DFT results

r²SCAN run on intermetallic Ba5Cu2Ga (I4/mcm, #140) finished: atomic volume = 38 Å^3/atom
EAM (force field) run on intermetallic TaCu3 (P-6m2, #187) finished: atomic volume = 13 Å^3/atom
PET-OMat-S (machine-learned potential) run on Hf2CN4 (P-3m1, #164), +2% axial strain in the [0001] direction finished: atomic volume = 13 Å^3/atom
r²SCAN run on Na2USiO6 (P42/m) finished: atomic volume = 13 Å^3/atom [lab value: Na2USiO6 (I41/acd): volume = 13.52 Å³/atom (diffraction)]
MACE-MPA-0+D3(BJ) (machine-learned potential) run on LuAlH6 (R-3m), at 4 GPa finished: atomic volume = 7 Å^3/atom
r2SCAN+rVV10 run on difluorochloronium tetrafluoroborate (P21/c, #14) finished: atomic volume = 13 Å^3/atom [lab value: volume = 13.72 Å³/atom (diffraction)]
r²SCAN run on Ba2Sr2Zr3O8Se2 (I4/mmm, #139) finished: atomic volume = 17 Å^3/atom
r2SCAN+rVV10 run on potassium gold indium chloride (K2AuInCl6) (P1, #1) finished: atomic volume = 28 Å^3/atom
r2SCAN+D3(BJ) run on magnesium telluride (R-3m, #166), -1% axial strain in the [11-20] direction finished: atomic volume = 33 Å^3/atom [lab value: unstrained MgTe (P63mc): volume = 32.42 Å³/atom (diffraction)]
GGA-PBEsol run on intermetallic HgCu5 (P-62m, #189) finished: atomic volume = 13 Å^3/atom
r²SCAN run on intermetallic Y2ZnIn (Amm2, #38) finished: atomic volume = 26 Å^3/atom
r²SCAN run on Al7P4Sb3 (R3) finished: atomic volume = 24 Å^3/atom